First-principles data

Formula & Symmetry & Case & Method & Cell volume per atom [Å3/atom] & expt. \\
\hline
LaAuCdSb2 & P3m1 & - & PET-MAD-S 1.6 (machine-learned potential) & 29.8 & - \\
NaBi2 & Fd-3m & - & DFT (LDA) & 33.0 & - \\
PtNiAl2 & Fm-3m & - & PET-OMAD-S (machine-learned potential) & 13.1 & - \\
CeCoGe3 & Fmm2 & - & SOGGA11 & 18.5 & CeCoGe3 (I4mm): volume 18.34 Å³/atom (diffraction) \\
MgNb2Ru3 & P-3m1 & - & DFT-r2SCAN & 15.3 & - \\
Ga7Al3 & P-1 & - & DFT-r2SCAN & 17.7 & - \\
Mo4Co2CuNi & Pmm2 & 2 + 2 superlattice & PET-OMat-S (machine-learned potential) & 13.2 & - \\
SrLaFe2O5 & P4/mmm & - & DFT-PBEsol & 12.2 & - \\
SnGe2SiO8 & Cmmm & - & DFT-r2SCAN & 9.6 & - \\
Zr2NbAg & P4/mmm & - & DFT-PBEsol & 19.5 & - \\
C12H12CuN4O4 & C2/c & - & r2SCAN+rVV10 & 9.3 & - \\
SrGa2I4 & C2/m & - & r2SCAN+rVV10 & 40.4 & - \\
Ir2Si3Se3 & R-3 & - & r2SCAN+rVV10 & 18.7 & - \\
AsTe2 & C2/m & - & r2SCAN+D3(BJ) & 30.9 & - \\
IrPt2Zn8 & Immm & - & DFT-r2SCAN & 14.4 & - \\
SrMgPd2 & R-3m & - & DFT-HSE06 & 23.4 & - \\
BaPb2Br5Cl & Cm & - & DFT-r2SCAN & 36.5 & - \\
ScSbSe3 & P21/m & - & r2SCAN+rVV10 & 26.3 & - \\
B2NP & P-4m2 & -2% biaxial strain in the (001) plane & WC & 8.4 & - \\
In3(PO4)2 & I-43d & - & DFT-r2SCAN & 13.4 & volume 13.34 Å³/atom (293 K, diffraction) \\
ZnGeP2 & R3m & - & MACE-MPA-0 (machine-learned potential) & 20.6 & ZnGeP2 (I-42d): volume 20.05 Å³/atom (diffraction) \\
ScGaTeO6 & P42nm & - & r2SCAN+rVV10 & 11.0 & - \\
YRh3H6 & R32 & - & DFT-r2SCAN & 8.5 & - \\
Ru2HfSi & P4/mmm & - & DFT-r2SCAN & 14.5 & - \\